First-principles data

With HSE06, we obtain for trigonal F$_{8}$Ga$_{2}$InTl (P$\bar{3}$m1, no. 164) a calculated minimum direct band gap of 4.34 eV, a calculated electronic band gap E$_{g}$ with SOC included of 4.22 eV and a calculated minimum vertical band gap in the presence of SOC of 4.25 eV. Calculations on monoclinic Br$_{8}$La$_{2}$Sn (C2/m, no. 12) with HSE06 yield a calculated minimum direct band gap of 3.38 eV, a calculated electronic band gap E$_{g}$ with SOC included of 3.16 eV and a calculated minimum vertical band gap in the presence of SOC of 3.32 eV. With HSE06, we obtain for cubic H$_{6}$LiMnSr$_{2}$ (Fm$\bar{3}$m, no. 225) a calculated minimum direct band gap of 3.38 eV and a calculated electronic band gap E$_{g}$ with SOC included of 3.32 eV. With HSE06, we obtain for VO(PO4) (C2/m) a calculated minimum direct band gap of 3.63 eV and a calculated electronic band gap E$_{g}$ with SOC included of 3.35 eV. Calculations on monoclinic NaNpPb$_{2}$Te$_{4}$ (P2/m, no. 10) with HSE06 yield a calculated minimum direct band gap of 1.67 eV. With HSE06, we obtain for monoclinic As$_{2}$O$_{8}$RaTi (C2/m, no. 12) a calculated minimum direct band gap of 4.43 eV, a calculated electronic band gap E$_{g}$ with SOC included of 4.41 eV and a calculated minimum vertical band gap in the presence of SOC of 4.43 eV. Calculations on tetragonal Li$_{4}$NaRb$_{2}$SbTe$_{2}$ (I4/mmm, no. 139) with HSE06+D3 yield a calculated minimum direct band gap of 2.60 eV, a calculated electronic band gap E$_{g}$ with SOC included of 2.38 eV, a mass per unit volume of 4.02 g/cm^3 and an E$_{compound}$ − E$_{competing}$ phases of 15 meV/atom. With HSE06, we obtain for NaYZrS4 (P2/m) a calculated minimum direct band gap of 2.00 eV and a calculated electronic band gap E$_{g}$ with SOC included of 1.98 eV. With HSE06, we obtain for PbSCl (C2/m) a calculated minimum direct band gap of 2.20 eV, a calculated electronic band gap E$_{g}$ with SOC included of 1.90 eV and a calculated minimum vertical band gap in the presence of SOC of 1.95 eV. Calculations on cubic CaSnSrZn (F$\bar{4}$3m, no. 216) with HSE06 yield a calculated minimum direct band gap of 0.35 eV, a calculated electronic band gap E$_{g}$ with SOC included of 0.19 eV and a calculated minimum vertical band gap in the presence of SOC of 0.30 eV. Calculations on KEuPO4 (Pnma) with r2SCAN yield a calculated minimum direct band gap of 1.24 eV. Calculations on C14H12Ag2N8S2 (Aea2) with HSE06 yield a calculated minimum direct band gap of 2.55 eV and a calculated electronic band gap E$_{g}$ with SOC included of 2.54 eV. Calculations on orthorhombic Ba$_{6}$Ir$_{5}$O$_{16}$ (Cmce, no. 64) with HSE06 yield a calculated minimum direct band gap of 0.36 eV. Calculations on monoclinic Br$_{4}$CoLi$_{2}$ (P2/m, no. 10) with HSE06 yield a calculated minimum direct band gap of 3.80 eV. Calculations on triclinic F$_{6}$PtRb (P$\bar{1}$, no. 2) with HSE06 yield a calculated minimum direct band gap of 1.59 eV. Calculations on trigonal MgO$_{8}$Si$_{2}$Sr$_{3}$ (P$\bar{3}$m1, no. 164) with HSE06 yield a calculated minimum direct band gap of 6.70 eV and a calculated electronic band gap E$_{g}$ with SOC included of 6.58 eV. Experiment gives MgO8Si2Sr3 (monoclinic P21/a, P21/c) a band gap of 5.96 eV (powder, diffuse reflectance spectroscopy). With HSE06, we obtain for LiLa2TaO6 (P21/c) a calculated minimum direct band gap of 5.64 eV. Calculations on cubic AuLaSn (F$\bar{4}$3m, no. 216) with r2SCAN yield a calculated minimum direct band gap of 0.36 eV and a calculated electronic band gap E$_{g}$ with SOC included of 0.11 eV. With r2SCAN, we obtain for Li3TaO4 (I4/mmm) a calculated minimum direct band gap of 2.17 eV and a calculated electronic band gap E$_{g}$ with SOC included of 2.08 eV. Measurements on Li3TaO4 (alloy, Fm-3m) find a smallest direct gap of 4.95 eV (diffuse reflectance) and a band gap of 4.65 eV. Calculations on HfSnO3 (R-3) with HSE06 yield a calculated minimum direct band gap of 4.11 eV, a calculated electronic band gap E$_{g}$ with SOC included of 3.02 eV and a calculated minimum vertical band gap in the presence of SOC of 3.98 eV. With HSE06, we obtain for Ca7ZrN6 (Ibam) a calculated minimum direct band gap of 2.23 eV and a calculated electronic band gap E$_{g}$ with SOC included of 2.07 eV. Calculations on Na5SnP3 (P21/c) with HSE06 yield a calculated minimum direct band gap of 1.75 eV, a mass per unit volume of 2.65 g/cm^3 and an E$_{compound}$ − E$_{competing}$ phases of -16 meV/atom. Calculations on Pb2GdTaO6 (C2/m) with HSE06 yield a calculated minimum direct band gap of 3.17 eV and a calculated electronic band gap E$_{g}$ with SOC included of 2.67 eV. Calculations on tetragonal O$_{2}$Pu$_{2}$Te (I4/mmm, no. 139) with HSE06 yield a calculated minimum direct band gap of 1.85 eV. Calculations on RbSbS2 (P-1) with HSE06 yield a calculated minimum direct band gap of 2.71 eV, a calculated electronic band gap E$_{g}$ with SOC included of 2.67 eV and a calculated minimum vertical band gap in the presence of SOC of 2.69 eV. Calculations on triclinic CuK$_{3}$O$_{3}$ (P$\bar{1}$, no. 2) with HSE06 yield a calculated minimum direct band gap of 2.73 eV and a calculated electronic band gap E$_{g}$ with SOC included of 2.68 eV. With HSE06, we obtain for Cs3K2CuP2 (R-3m) a calculated minimum direct band gap of 2.12 eV and a calculated electronic band gap E$_{g}$ with SOC included of 2.08 eV. Calculations on tetragonal Br$_{7}$Ge$_{2}$Tl$_{3}$ (I4/mmm, no. 139) with HSE06 yield a calculated minimum direct band gap of 1.30 eV, a calculated electronic band gap E$_{g}$ with SOC included of 1.21 eV and a calculated minimum vertical band gap in the presence of SOC of 1.21 eV. Calculations on cubic F$_{3}$InZn (Pm$\bar{3}$m, no. 221) with HSE06 yield a calculated minimum direct band gap of 3.95 eV and a calculated electronic band gap E$_{g}$ with SOC included of 3.57 eV. With r²SCAN+rVV10, we obtain for triclinic AsCaIr$_{4}$Sb$_{9}$Sn$_{2}$ (P1, no. 1) a calculated minimum direct band gap of 0.16 eV. With HSE06, we obtain for orthorhombic P$_{5}$Tl (Pmc2$_{1}$, no. 26) a calculated minimum direct band gap of 1.89 eV, a calculated electronic band gap E$_{g}$ with SOC included of 1.68 eV and a calculated minimum vertical band gap in the presence of SOC of 1.84 eV. Calculations on Sr2CdBr6 (P-3) with r²SCAN+rVV10 yield a calculated minimum direct band gap of 3.27 eV.